{"compound": "monoclinic intermetallic MnIr5", "space_group": "C2/m", "method": "r2SCAN", "largest atomic magnetic moment [μB]": 3.47, "saturation magnetisation μ_0M_s [T]": 0.00, "absolute spin polarisation at the Fermi level [%]": 0.00, "energy of the lowest non-ferromagnetic order relative to the ferromagnetic state [meV per magnetic atom]": -79}
{"compound": "AgHg2AlTe4", "space_group": "I-42m", "system": "Li on Hg's site", "method": "r2SCAN+rVV10 with HSE06 band edges", "transition level ε(0/-) measured from the VBM [eV]": 0.02, "transition level ε(0/-) measured down from the CBM [eV]": 0.95}
{"compound": "triclinic lanthanum aluminum chromium selenide (La3AlCrSe7)", "space_group": "P1", "method": "r2SCAN+rVV10", "energy above the convex hull [meV/atom]": 0.0, "cohesive energy [eV per atom]": 5.09, "ρ [g/cm3]": 5.69}
{"compound": "Bi4HgSeS6", "space_group": "C2/m", "method": "r2SCAN+rVV10", "formation energy per atom [eV per atom]": -0.41}
{"compound": "monoclinic yttrium scandium arsenide (Y5ScAs6)", "space_group": "C2/m", "method": "r2SCAN", "mean atoms-in-molecules (AIM) charge on Y [e]": 1.82, "mean atoms-in-molecules (AIM) charge on Sc [e]": 1.71, "mean atoms-in-molecules (AIM) charge on As [e]": -1.80}
{"compound": "rhombohedral lanthanum iron oxide", "method": "r2SCAN+U", "mean Bader atomic volume of lanthanum [Å3]": 17.6, "mean Bader atomic volume of iron [Å3]": 7.2, "mean Bader atomic volume of oxygen [Å3]": 12.0}
{"compound": "CsNa3Hg4F12", "space_group": "Im-3", "method": "r2SCAN", "fluorine electric field gradient (EFG) asymmetry parameter": 0.31}
{"compound": "cubic intermetallic SmRh2", "space_group": "Fd-3m", "method": "HSE06+D3", "volume per atom [Å^3/atom]": 17.0, "expt.": "volume = 17.86 Å³/atom (diffraction)"}
{"compound": "orthorhombic titanium tungsten boride (Ti3W3B4)", "space_group": "Amm2", "method": "r2SCAN", "worst-axis ρ_0λ [×10⁻¹⁶ Ω m²]": 25.0}
{"compound": "MgTiTeO6", "space_group": "P312", "method": "r2SCAN", "volume per atom [Å^3/atom]": 11.2}
{"compound": "tetragonal K2ZnSiTe4", "space_group": "I-42m", "method": "r2SCAN+rVV10", "band-gap shift per unit pressure [meV/GPa]": -87.7, "calculated dE_g/d ln V [eV]": 2.02, "calculated derivative of the smallest direct gap with respect to ln V [eV]": 1.35, "bulk modulus [GPa]": 23.1}
{"compound": "monoclinic C8H4Cu3IN8", "space_group": "C2/m", "method": "r2SCAN+rVV10", "EFG V_zz (I) [×10²¹ V/m²]": -11.6, "iodine electric field gradient (EFG) asymmetry parameter": 0.35, "magnitude of e²qQ/h at the I site [MHz]": 194, "highest nuclear quadrupole resonance frequency of iodine [MHz]": 56.8}
{"compound": "TeO2(101) [P41212] grown on Pd(110) [Fm-3m]", "method": "r2SCAN+rVV10", "remark": "this method missed its lab check", "static ε_zz of the film (z along the normal)": 22.5}
{"compound": "PdCu2In", "space_group": "P4/mmm", "system": "neutral Cu vacancy, 32-atom cell, from the pure elements", "method": "r2SCAN+D3(BJ)-ATM", "ΔE_f [eV]": 0.47}
{"compound": "monoclinic terbium holmium sulfide (TbHo3S6)", "space_group": "P21/m", "system": "N_S defect, Wyckoff position 2e at (0.4, 0.25, 0.56)", "method": "r2SCAN with HSE06 band edges", "remark": "further charges may be stable; 4f levels left out", "transition level ε(0/-) measured from the VBM [eV]": 0.29, "transition level ε(0/-) measured down from the CBM [eV]": 1.60}
{"compound": "triclinic mercury rhodium fluoride (Hg2RhF8)", "space_group": "P-1", "method": "HSE06", "calculated direct band gap [eV]": 2.36}
{"compound": "trigonal CaPtGeO6", "space_group": "P-31c", "method": "HSE06", "largest unsigned sphere-projected magnetic moment among platinum sites [μB]": 0.46, "largest unsigned sphere-projected magnetic moment among oxygen sites [μB]": 0.22}
{"compound": "hexagonal intermetallic PrPtPdMg", "space_group": "P63mc", "method": "PET-OMat-S (machine-learned potential)", "bulk elastic modulus [GPa]": 87}
{"compound": "HfZrO4", "space_group": "P21", "system": "electrons", "method": "PBEsol on HSE06 bands + SOC", "remark": "Along at least one direction, the mobility isn't converged", "drift mobility μ_d at T = 300 K [cm²/Vs]": 5.6, "weighted carrier mobility at 300 K [cm²/Vs]": 55, "diffusion coefficient D at 300 K [cm²/s]": 0.14, "transport lifetime τ_tr at 300 K [fs]": 8.4, "conductivity effective mass at 300 K [m₀]": 2.6, "all-valley density-of-states mass m_DOS at 300 K [m₀]": 4.6}
{"compound": "tetragonal intermetallic WIrNi2", "space_group": "I4/mmm", "system": "cell parameters taken from WCoNi2", "method": "r2SCAN", "D(E) averaged from about 0.2 eV below to about 0.2 eV above E_F [states/eV per atom]": 0.636, "average band velocity magnitude at E_F [10⁵ m/s]": 4.060, "highest spin moment of any atom [μB]": 0.000}
{"compound": "TaTiHf3NbSi4", "space_group": "Pm", "method": "PBEsol", "longitudinal wave speed c_L in a polycrystal [km/s]": 5.774, "transverse acoustic velocity v_T in polycrystalline form [km/s]": 3.434, "Θ_D (elastic) [K]": 445.5}
{"compound": "monoclinic Ba2Ni(BO3)2", "space_group": "C2/m", "method": "r2SCAN+U", "volume per atom [Å^3/atom]": 12.4}
{"compound": "rhombohedral lanthanum plutonium oxide (La6PuO12)", "space_group": "R-3", "method": "r2SCAN+U", "energy above the convex hull [meV/atom]": 0.0, "ρ [g/cm3]": 6.69}
{"compound": "monoclinic zinc diazide", "space_group": "C2", "method": "r2SCAN", "EFG V_zz (Zn) [×10²¹ V/m²]": 3.71, "zinc electric field gradient (EFG) asymmetry parameter": 0.53, "magnitude of e²qQ/h at the Zn site [MHz]": 10.9, "highest nuclear quadrupole resonance frequency of zinc [MHz]": 3.13}